## LuBi₂O₄I [P4/mmm]
DFT (PBEsol) results
volume: 17.7 Å³ per atom
experimental value: volume = 17.89 Å³/atom (diffraction)

## ThUO₂N₂ [R3̄m]
r2SCAN+rVV10 results
volume: 13.3 Å³ per atom

## AlSb
PW91 results
volume: 29.9 Å³ per atom
experimental value: volume = 28.86 Å³/atom (diffraction)

## Janus SnSSe [P3m1], ε_biax = +1% in the (0001) plane
DFT-LDA results
volume: 23.1 Å³ per atom